Simulation summary

We ran HSE06+D3 on PbHgS₂ (P3m1, trigonal) and found that its cell volume per atom is 26 Å^3/atom.
When the (11-20) GaAl₂PAs₂ surface (P3m1, trigonal) (4.0 Å thick film) is calculated with PET-OMat-S (machine-learned potential), the specific surface energy is 0.6 J m⁻².
We ran r2SCAN on Na₂CoMnO₄ (Imma, orthorhombic) and found that its enthalpy of formation is -1.8 eV/atom.
When the (100) rutile-type chromium dioxide surface (8.8 Å thick film) is calculated with PBEsol, the average distance from each atom to its closest neighbor is 1.824 Å, the slab thickness between the outermost nuclei is 8.413 Å and the minimum interatomic distance is 1.762 Å.
We ran r2SCAN on SrY₃Bi₄ (Pm-3m, cubic) and found that its enthalpy of formation is -1.0 eV/atom.
We ran rSCAN on Au3In (Pm-3m) and found that its computed energy band gap is 0.0 eV.
We ran HSE06 on Rb₃InV₂O₈ (P-3m1, trigonal) and found that its computed lowest direct bandgap is 5.07 eV.
When MgFeF₅ (C2/c, monoclinic) is calculated with r2SCAN+U, the computed energy band gap is 3.6 eV.
When LiMg₂Ga (Fm-3m, cubic) is calculated with r2SCAN, the calculated density is 2.87 g/cm³, the formation energy ΔE_cp relative to the most competing phases is 3 meV atom⁻¹, the cohesive energy of the solid is 2.16 eV/atom and the DOS at the Fermi level is 0.22 per eV per atom.
We ran r2SCAN on KMoReO₆ (P4₂/mmc, tetragonal) (spin-paired calculation) and found that its enthalpy of formation is -2.0 eV/atom.
We ran LDA on cubic perovskite cesium cadmium fluoride (Pm-3m, cubic) (remark: doubtful) and found that its hole effective mass (harmonic mean over directions) is 1.029 m_e.
When MoB (Cmcm) is measured, the band gap is 0 eV (β, metallic, no gap). When orthorhombic molybdenum monoboride is calculated with r2SCAN, the computed energy band gap is 0.0 eV.
We ran r2SCAN on Nb₆RhIn (Pm-3, cubic) and found that its cell volume per atom is 18 Å^3/atom.
We ran r2SCAN on silver selenide (Ag₂Se) (P6₃/m, hexagonal) and found that its net spin moment is 0.0 μB per atom.
Experiment gives AgNbO3 (perovskite) a band gap of 2.7 eV (approximate value). When silver niobate (AgNbO₃) (R3c, rhombohedral) is calculated with HSE06, the computed energy band gap is 3.4 eV.
We ran r2SCAN on NaAu(SH)2 (C2) and found that its incompressibility is 15 GPa.
We ran HSE06 on CaTa2(BO3)4 (P-1) and found that its computed energy band gap is 5.7 eV.
We ran r2SCAN on Hf substituting for V in VTaNbC3 (P3m1) (1 in 4) and found that its electronic density of states near the Fermi level (within about 0.4 eV) is 0.373 states/eV per atom.
When HfCuSi₂ (P4/nmm, tetragonal) is calculated with PBEsol, the resistivity ρ at 300 K is 20 uOhm cm.
When AlB2-type zirconium diboride is calculated with PW91, the computed energy band gap is 0.0 eV.
We ran LDA on GeTeO₄ (Cmmm, orthorhombic) and found that its cell volume per atom is 12 Å^3/atom.
As measured, unstrained AgCd (Pm-3m) has a volume of 18.46 Å³/atom (diffraction). When AgCd (Pm-3m, cubic) (under uniaxial strain of +2.4% in the [111] direction) is calculated with PBEsol, the cell volume per atom is 18 Å^3/atom.
We ran HSE06+D3 on ZrICl₃ (Pc, monoclinic) and found that its cell volume per atom is 31 Å^3/atom.
When HfZr₃Al₂C₂ (P3m1, trigonal) is calculated with r2SCAN, the cell volume per atom is 17 Å^3/atom.
We ran PET-OMAD-S (machine-learned potential) on MgPt (P-6m2, hexagonal) and found that its single-crystal elastic constant C44 is 50.46 GPa, its Poisson's ratio from the Hill-averaged bulk and shear moduli is 0.397, its speed of sound (longitudinal, polycrystalline) is 3.687 km/s, its aggregate shear-wave velocity V_S is 1.522 km/s and its Debye temperature derived from elastic moduli is 203.8 K.
Measurements on Ga (Cmce) find a work function of 4.12 eV (photoelectric). When the (010) gallium-I surface (7.7 Å thick film) is calculated with MS2, the electron work function is 4.3 eV.
In experiments on NaWO3 (Pm-3m), the volume is 11.41 Å³/atom (diffraction). When NaWO₃ (Im-3, cubic) is calculated with r2SCAN, the cell volume per atom is 11 Å^3/atom.
Experimentally, NiSi2 (Fm-3m) at ambient pressure has a volume of 13.17 Å³/atom (diffraction). When fluorite-type nickel disilicide (P = 15 GPa) is calculated with PBEsol, the cell volume per atom is 12 Å^3/atom.
We ran r2SCAN on RbCr5Se8 (C2/m) and found that its net spin moment is 1.1 μB per atom.
When Li₂InGe (Fm-3m, cubic) is calculated with r2SCAN, the total solar absorptance of a smooth, flat surface is 20 %, the plasmonic FOM (−Re ε/Im ε) at 633 nm is 1.58, the optical reflectivity at a wavelength of 633 nm is 84 %, the daylight transmittance at a film thickness of 10 nm is 18 %, the reflectance difference between polarizations at 633 nm is 0 points and the ratio of the two largest principal plasma energies (smaller/larger) is 1.
When cobalt(II) telluride (CoTe) (P6₃/mmc, hexagonal) is calculated with PBE, the cell volume per atom is 18 Å^3/atom.
When NaLaGeSe₄ (Ama2, orthorhombic) is calculated with r2SCAN with spin-orbit coupling, the Rashba coupling strength α_R at the bottom of the conduction band in r2SCAN is 0.03 eV Å and the valley splitting energy at the top of the valence band with the r2SCAN meta-GGA is 0.000 meV.